Simulation summary

cubic intermetallic V6WSn (Pm-3, #200), at the lattice parameters of V6WGe | HSE06 hybrid DFT | computed energy gap 0.0 eV
orthorhombic yttrium nickel sulfide (Y2NiS) (Cmcm, #63) | r2SCAN meta-GGA | computed energy gap 0.0 eV
wurtzite CdS (P63mc), +1% uniaxial strain along [0001] | HSE06 hybrid DFT | computed energy gap 2.2 eV [lab value: unstrained CdS (wurtzite, P63mc): band gap = 2.42 eV (at Γ)]
LaCrAsO (P4/nmm) | r2SCAN meta-GGA | computed energy gap 0.0 eV
rhombohedral ordered CdSe0.2Te0.8 (R-3m, #166) | r2SCAN meta-GGA | computed energy gap 0.0 eV [lab value: CdSe0.2Te0.8 (alloy, F-43m): band gap = 1.43 eV (photoluminescence)]
monoclinic barium calcium copper sulfide (BaCaCuS3) (C2/m, #12) | HSE06 hybrid DFT | computed energy gap 0.3 eV
tetragonal intermetallic ScMgCo (I4mm, #107) | r2SCAN meta-GGA | computed energy gap 0.0 eV
tetragonal ClOSm (P4/nmm, #129) | GW (G0W0@r²SCAN) (remark: 4f levels left out) | computed energy gap 7.0 eV [lab value: optical gap = 4.74 eV (tetragonal layered, DyOCl-type, powder, diffuse reflectance spectroscopy)]
K2(OH)Cl (P21/m) | HSE06 hybrid DFT | computed energy gap 5.5 eV
rhombohedral ordered Hf0.25Zr0.25Ti0.5N(11-20) surface (R-3m, #166), 7.8 Å thick film | GGA-PBEsol | computed energy gap 0.0 eV
Al5As2Sb3 (R3m), (11-20) surface, 4.2 Å film | HSE06 hybrid DFT | computed energy gap 2.2 eV
rhombohedral BHf4N2 (R-3m, #166) | r2SCAN meta-GGA | computed energy gap 0.0 eV
orthorhombic yttrium iridium palladium silicide (Y2IrPdSi4) (Amm2, #38) | r2SCAN meta-GGA | computed energy gap 0.0 eV
Sr5Ta4O15 (P-3m1) | HSE06 hybrid DFT | computed energy gap 4.5 eV [lab value: band gap = 4.75 eV (hexagonal, powder)]
trigonal strontium platinum tungsten oxide (SrPtWO6) (P312, #149), at the lattice parameters of BaPtWO6 | GGA-PBEsol | computed energy gap 1.8 eV
orthorhombic ClSbSe2Sn (Pnma, #62) | DD-RSH-CAM with spin-orbit coupling | computed energy gap 1.6 eV